Table 3. First ionisation energy of some elements
Element	IE (eV)
copper (Cu)	7.73
strontium (Sr)	5.69
mercury (Hg)	10.44
Es	6.37